r2SCAN predicts that Zr3CuAu5 (No. 107) has a density of 13.36 g/cm³, an energy above competing phases of 36 meV/atom, a cohesive energy of 4.78 eV/atom and a states at Fermi level of 0.33 per eV per atom.
r2SCAN gives Cr3MnGa2 (No. 99) a density of 6.96 g/cm³, an energy above competing phases of 40 meV/atom, a cohesive energy of 3.32 eV/atom and a states at Fermi level of 0.54 per eV per atom.
r2SCAN gives Ti7WN8 (Fm-3m) a density of 6.86 g/cm³, a cohesive energy of 6.65 eV/atom and a states at Fermi level of 0.41 per eV per atom.
r2SCAN+rVV10 gives TaO(AsO4) (Pnma) a density of 5.09 g/cm³, an energy above competing phases of 23 meV/atom and a cohesive energy of 5.90 eV/atom.
r2SCAN gives BaPtAuGe2 (I-4m2) a density of 9.909 g/cm³, a mean distance to the nearest neighbour of 2.776 Å, a lattice constant a of 4.562 Å, a lattice constant c of 10.87 Å and a mean distance from the Au site to its 4 nearest neighbours of 2.583 Å.
r2SCAN+D3(BJ) gives CI4 (No. 15) a density of 4.478 g/cm³, a mean distance to the nearest neighbour of 2.177 Å, a lattice constant a of 10.92 Å, a lattice constant b of 6.951 Å, a lattice constant c of 10.78 Å and a β of the conventional cell of 109.6 °. When CI4 (cubic) is measured, the density is 4.34 g/cm³ (293 K).
r2SCAN gives ZrO2 (Pbca) a density of 5.100 g/cm³, a mean distance to the nearest neighbour of 2.059 Å, a lattice constant a of 5.557 Å, a lattice constant b of 9.992 Å, a lattice constant c of 5.781 Å and a shortest distance from Zr to another atom of 2.040 Å. Measurements on it find a = 10.086, b = 5.261, c = 5.091 Å (powder, time-of-flight neutron diffraction, on the paper's own axes). Measurements on ZrO2 (monoclinic baddeleyite, P21/c) find a density of 5850 kg/m³ (298 K).
r2SCAN+rVV10 gives La5In2 (Ibam) a density of 6.65 g/cm³, an energy above competing phases of 41 meV/atom, a cohesive energy of 4.18 eV/atom and a states at Fermi level of 0.98 per eV per atom.
r2SCAN predicts that Tl2Ta2O7 (No. 74) has a density of 9.76 g/cm³, an energy above competing phases of 25 meV/atom and a cohesive energy of 5.92 eV/atom.
r2SCAN+rVV10 gives Na5Bi6Te12 (P2/m) a density of 6.38 g/cm³, an energy above competing phases of 21 meV/atom and a cohesive energy of 2.78 eV/atom.
r2SCAN gives Bi3ScO6 (No. 45) a density of 7.79 g/cm³ and a cohesive energy of 4.63 eV/atom.
r2SCAN predicts that B1 YN (without spin polarization) has a density of 5.83 g/cm³ and a cohesive energy of 6.41 eV/atom. Experimentally, YN (Fm-3m) has a cohesive energy of 1197 kJ/mol, or 6.203 eV per atom (heats of formation). Experimentally, YN (cubic, Fm-3m) has a density of 5.9 g/cm³ (theoretical (fully dense) density).
r2SCAN predicts that LaSc2InN4 (No. 123) has a density of 5.977 g/cm³, a mean distance to the nearest neighbour of 2.393 Å, a lattice constant a of 4.787 Å, a lattice constant c of 4.846 Å and a mean distance from the La site to its 6 nearest neighbours of 2.403 Å.
r2SCAN+U predicts that CuHg3O4 (No. 81) has a density of 10.35 g/cm³ and an energy above competing phases of 71 meV/atom.
r2SCAN+rVV10 gives AgMg2ScSe4 (Cmmm) a density of 5.10 g/cm³, an energy above competing phases of 29 meV/atom and a cohesive energy of 4.08 eV/atom.
r2SCAN+rVV10 gives Cs3ScV2O8 (No. 164) a density of 4.51 g/cm³, an energy above competing phases of -12 meV/atom and a cohesive energy of 5.60 eV/atom.
r2SCAN+rVV10 gives B2O3 (No. 63) (without spin polarization) a density of 2.44 g/cm³ and a cohesive energy of 6.77 eV/atom. As measured, B2O3 (amorphous) has a density of 1.85 g/cm³ (glass). As measured, B2O3 (phase not stated) has a cohesive energy of 3145.7 kJ/mol, or 6.5206 eV per atom (298 K, enthalpy of atomisation at 298.15 K).
r2SCAN predicts that HoFeB4 (No. 55) has a density of 7.74 g/cm³, an energy above competing phases of -40 meV/atom and a states at Fermi level of 0.20 per eV per atom.
r2SCAN+rVV10 gives RuTeS (No. 61) a density of 7.73 g/cm³, an energy above competing phases of 63 meV/atom and a cohesive energy of 4.60 eV/atom.
r2SCAN predicts that Cs8Zn11GeS16 (No. 1) has a density of 4.15 g/cm³, an energy above competing phases of 40 meV/atom and a cohesive energy of 3.13 eV/atom.
r2SCAN predicts that WRe6C3N (No. 186) has a density of 18.06 g/cm³, an energy above competing phases of 70 meV/atom, a cohesive energy of 7.44 eV/atom and a states at Fermi level of 0.23 per eV per atom.
HSE06 gives Ag4Cl2IBr (No. 40) a density of 4.806 g/cm³, a mean distance to the nearest neighbour of 2.667 Å, a lattice constant a of 8.864 Å, a lattice constant b of 8.846 Å and a lattice constant c of 12.50 Å.
r2SCAN gives Y2Sc2BiS3 (Cmmm) a density of 5.433 g/cm³, a mean distance to the nearest neighbour of 2.712 Å, a lattice constant a of 7.885 Å, a lattice constant b of 11.38 Å, a lattice constant c of 3.902 Å and a mean distance from the S site to its 6 nearest neighbours of 2.746 Å.
r2SCAN gives L21 ErAu2In a density of 13.69 g/cm³, an energy above competing phases of -10 meV/atom and a states at Fermi level of 0.39 per eV per atom.
r2SCAN predicts that KBa2Mn2As3 (No. 63) has a density of 4.83 g/cm³, an energy above competing phases of 97 meV/atom and a cohesive energy of 3.40 eV/atom.
r2SCAN predicts that ScPd12B6 (No. 36) has a density of 9.21 g/cm³, an energy above competing phases of 136 meV/atom, a cohesive energy of 5.01 eV/atom and a states at Fermi level of 0.31 per eV per atom.
r2SCAN gives IrNiCu3Al5 (No. 99) a density of 7.490 g/cm³, a mean distance to the nearest neighbour of 2.539 Å, a lattice constant a of 2.948 Å, a lattice constant c of 14.71 Å and a mean distance from the Ir site to its 14 nearest neighbours of 2.751 Å.
r2SCAN gives BaZn4Sn3 (P4/mmm) a density of 6.51 g/cm³.
r2SCAN predicts that Fe7Al12 (No. 2) has a density of 4.63 g/cm³, an energy above competing phases of 23 meV/atom, a cohesive energy of 4.22 eV/atom and a states at Fermi level of 0.38 per eV per atom.
r2SCAN+rVV10 gives As0.33Se0.31Te0.24Ga0.12 glass (remark: a learned potential made the glass) a density of 4.93 g/cm³.
HSE06 predicts that ordered Mg0.25Cd0.75Se (No. 215) has a density of 4.967 g/cm³, a mean distance to the nearest neighbour of 2.612 Å, a lattice constant a of 6.095 Å, a mean distance from Cd to its 4 nearest neighbours of 2.658 Å and a mean distance from Mg to its 4 nearest neighbours of 2.585 Å.
r2SCAN predicts that Mn2FeCr5N8 (No. 123) has a density of 6.20 g/cm³, an energy above competing phases of 43 meV/atom, a cohesive energy of 4.84 eV/atom and a states at Fermi level of 0.17 per eV per atom.